DFT results

alpha-KHF2 [I4/mcm], at 8 GPa | PET-OMAD-S (machine-learned potential) | volume 11.2 Å³ per atom [observed: KHF2 (I4/mcm) at ambient pressure: volume 13.68 Å³/atom (diffraction)]
WMoN2 [P-6m2] | RPBE | volume 10.4 Å³ per atom
TiNbSi2 [Pmmm] | r2SCAN | volume 15.1 Å³ per atom
fcc La [Fm-3m] | PBEsol | volume 34.1 Å³ per atom [observed: volume 37.30 Å³/atom (diffraction)]
TaNb₂C₃ [P3̄m1, no. 164] | PBE | volume 11.4 Å³ per atom
BiTeI [P3m1, no. 156] | vdW-DF3-opt2 | volume 37.9 Å³ per atom
L12 MnPt₃ [Pm3̄m, no. 221] | r2SCAN | volume 14.9 Å³ per atom [observed: volume 14.83 Å³/atom (diffraction)]
Dy₂SiTe [Pm, no. 6] | PBEsol | volume 26.0 Å³ per atom
SrCu2O3 [Cmmm] | HSE06 | volume 13.3 Å³ per atom
NaLaS₂ [P2₁/c, no. 14] | r2SCAN | volume 23.8 Å³ per atom
sphalerite (ZnS), (001)-plane biaxial strain: -1.2% | PBE | volume 19.9 Å³ per atom [observed: unstrained ZnS (F-43m): volume 19.09 Å³/atom (diffraction)]
TlIn3I4 [Pm] | r2SCAN | volume 38.5 Å³ per atom